Computed values

LiMnO2 in P21/c was studied in r2SCANh, where its E_f equals -2.21 eV per atom. In the lab, LiMnO2 (Pmmn) shows a formation enthalpy of -839.4 kJ/mol (powder, 300 K). Within DFT (r2SCAN), Rb₄HgP₂ in R3̄m, #166 is found to have an E_f of -0.47 eV per atom. Within DFT (r2SCAN), wurtz-kesterite Li₂ZnSnSe₄ is found to have an E_f of -0.95 eV per atom. CsAlSe₂ in C2/c, #15 was studied in DFT (r2SCAN), where its E_f equals -1.40 eV per atom.